Calculated properties

crystal & symmetry & case & theory & result & experiment \\
\hline
HfSiC2 & P-4m2 & (001) biaxial strain, ε = +1.5% & DFT-r2SCAN & volume 13.3 Å3/atom & - \\
MgCN2 & R-3m & - & DFT-PBEsol & electron band mass 0.95 m₀ & - \\
CsO & P6_3/mmc & - & DFT-PBEsol & volume 24.5 Å3/atom & CsO (Immm): volume = 26.11 Å³/atom (diffraction) \\
NaLi2Co3O6 & C2/m & - & DFT-PBEsol & average bond length from Li to its 6 closest atoms 2.157 Å; average bond length from Na to its 6 closest atoms 2.199 Å & - \\